At the r2SCAN level, rock salt CsF (pressurized to 2 GPa) shows a unit-cell parameter a of 5.886 angstrom, a crystallographic density D_x of 4.948 g/cm^3, a nearest-neighbor distance averaged over all atoms of 2.943 angstrom, a minimum first-shell distance around F of 2.943 angstrom, a longest center-to-vertex distance in the F coordination polyhedron of 2.943 angstrom and a (V − V_0)/V_0 of -6.263 %. In the lab, CsF (Fm-3m) at ambient pressure shows a density of 4.64 g/cm³ (single crystal). In the lab, CsF (NaCl structure, Fm-3m) at ambient pressure shows a = 6.02 Å (293 K).
According to PBEsol, Bi2O2Se [I4/mmm, no. 139] ((001)-plane biaxial strain: +1.5%) has a unit-cell parameter a of 3.932 angstrom, a c of 12.01 angstrom, a crystallographic density D_x of 9.458 g/cm^3, a nearest-neighbor distance averaged over all atoms of 2.519 angstrom, a minimum first-shell distance around Bi of 2.327 angstrom and a longest center-to-vertex distance in the Bi coordination polyhedron of 2.327 angstrom. Measurements on unstrained Bi2O2Se (tetragonal layered, I4/mmm) find a = 3.88, c = 12.16 Å.
At the r2SCAN level, an isolated sheet of GeBiAsSe4 shows a unit-cell parameter a of 3.918 angstrom, a nearest-neighbor distance averaged over all atoms of 2.715 angstrom, a distance between the outermost atomic planes of 10.69 angstrom and an average bond length from As to its 6 closest atoms of 2.742 angstrom.
According to PBE, In [Im-3m] has a unit-cell parameter a of 3.815 angstrom, a crystallographic density D_x of 6.865 g/cm^3, a nearest-neighbor distance averaged over all atoms of 3.304 angstrom and an average bond length from In to its 8 closest atoms of 3.304 angstrom. In experiments on In (I4/mmm), the density is 7.28 g/cm³ (298 K, from structural data).
At the PBEsol level, TiMoN2 [P-6m2, no. 187] shows a unit-cell parameter a of 2.839 angstrom, a c of 5.525 angstrom, a crystallographic density D_x of 7.399 g/cm^3 and a nearest-neighbor distance averaged over all atoms of 2.135 angstrom.
According to PBEsol, NaYSe2 [R-3m, no. 166] ((0001)-plane biaxial strain: -1.6%) has a unit-cell parameter a of 4.020 angstrom, a c of 20.95 angstrom, a crystallographic density D_x of 4.583 g/cm^3, a nearest-neighbor distance averaged over all atoms of 2.868 angstrom, a minimum first-shell distance around Se of 2.830 angstrom and a longest center-to-vertex distance in the Se coordination polyhedron of 2.983 angstrom. In the lab, unstrained NaYSe2 (NaFeO2 type, R-3m) shows a = 4.118, c = 20.82 Å.
At the PBEsol level, BaSe3 [P-42_1m, no. 113] shows a unit-cell parameter a of 7.221 angstrom, a c of 4.134 angstrom, a crystallographic density D_x of 5.766 g/cm^3 and a nearest-neighbor distance averaged over all atoms of 2.630 angstrom. Experimentally, it has a = 7.287, c = 4.252 Å (single crystal, single-crystal X-ray diffraction) and a density of 5.52 g/cm³ (BaS3 type, X-ray powder diffraction).
According to PBEsol, CuAu-ordered InGaP2 ((001)-plane biaxial strain: +1%) has a unit-cell parameter a of 4.031 angstrom, a c of 5.633 angstrom, a crystallographic density D_x of 4.471 g/cm^3, a nearest-neighbor distance averaged over all atoms of 2.427 angstrom, a minimum first-shell distance around In of 2.529 angstrom and a longest center-to-vertex distance in the In coordination polyhedron of 2.529 angstrom.
According to PBEsol, the In_Cd defect in CdAl2Se4 [I4_1/amd, no. 141] (sublattice concentration 1/4) has a unit-cell parameter a of 7.717 angstrom, a c of 10.74 angstrom, an average distance from the dopant site to its 4 nearest neighbors of 2.625 angstrom and an atomic volume change ΔΩ/Ω_0 of 0.989 %.
According to PBEsol, marcasite-type FeSe2 (pressurized to 2 GPa) has a unit-cell parameter a of 4.702 angstrom, a lattice constant b of 5.670 angstrom, a c of 3.533 angstrom, a crystallographic density D_x of 7.539 g/cm^3, a nearest-neighbor distance averaged over all atoms of 2.319 angstrom and a minimum first-shell distance around Fe of 2.319 angstrom. Experiment gives FeSe2 (Pnnm) a = 4.789, b = 5.777, c = 3.579 Å (148 K, diffraction, on the paper's own axes). Experiment gives FeSe2 (ferroselite, Pnnm) at ambient pressure a density of 7.134 g/cm³ (298 K, X-ray cell volume).
According to PBEsol, Cs2PtC2 [P-3m1, no. 164] has a unit-cell parameter a of 5.599 angstrom, a c of 5.198 angstrom, a crystallographic density D_x of 5.707 g/cm^3 and a nearest-neighbor distance averaged over all atoms of 2.214 angstrom. In experiments on it, a = 5.63, c = 5.229 Å (diffraction).
According to PBEsol, rutile GeO2 [P4_2/mnm, no. 136] has a unit-cell parameter a of 4.431 angstrom, a c of 2.886 angstrom, a crystallographic density D_x of 6.134 g/cm^3, a nearest-neighbor distance averaged over all atoms of 1.885 angstrom and an average bond length from Ge to its 6 closest atoms of 1.897 angstrom. When GeO2 (P42/mnm) is measured, a = 4.397, c = 2.862 Å (rutile type) and the density is 6.286 g/cm³ (rutile, 293 K, X-ray).
According to PBEsol, Ta3Ru2Al [P4/mmm, no. 123] has a unit-cell parameter a of 2.970 angstrom, a c of 10.88 angstrom, a crystallographic density D_x of 13.36 g/cm^3 and a nearest-neighbor distance averaged over all atoms of 2.734 angstrom.
At the r2SCAN level, GaBAs2 [R3m, no. 160] ((0001)-plane biaxial strain: +1.6%) shows a unit-cell parameter a of 3.756 angstrom, a c of 18.30 angstrom, a crystallographic density D_x of 5.133 g/cm^3, a nearest-neighbor distance averaged over all atoms of 2.191 angstrom, a minimum first-shell distance around As of 2.069 angstrom and a longest center-to-vertex distance in the As coordination polyhedron of 2.439 angstrom.
According to PBEsol, wurtzite ZnS [P63mc] (at 16 GPa) has a unit-cell parameter a of 3.589 angstrom, a c of 5.943 angstrom, a crystallographic density D_x of 4.880 g/cm^3, a nearest-neighbor distance averaged over all atoms of 2.206 angstrom, a minimum first-shell distance around S of 2.206 angstrom and a longest center-to-vertex distance in the S coordination polyhedron of 2.209 angstrom. Measurements on ZnS (wurtzite 2H, P63mc) at ambient pressure find a density of 4.09 g/cm³ (X-ray density). Measurements on ZnS (wurtzite, P63mc) at ambient pressure find a = 3.811, c = 6.234 Å (300 K).
At the rev-vdW-DF2 level, BN [P-6m2, no. 187] (pressurized to 1.5 GPa) shows a unit-cell parameter a of 2.509 angstrom, a c of 6.295 angstrom, a crystallographic density D_x of 2.402 g/cm^3, a nearest-neighbor distance averaged over all atoms of 1.449 angstrom, a minimum first-shell distance around N of 1.449 angstrom and a longest center-to-vertex distance in the N coordination polyhedron of 1.449 angstrom. Experiment gives BN (phase not stated) at ambient pressure a density of 2.27 g/cm³ (theoretical full density, non-cubic form). Experiment gives BN (α, hexagonal, P-6m2) at ambient pressure a = 2.504, c = 6.661 Å.